Values from experiment

When HoNiC2 (Amm2, Z = 2, polycrystal, 295 K, powder XRD) is measured, the cell volume V is 96.12 Å³.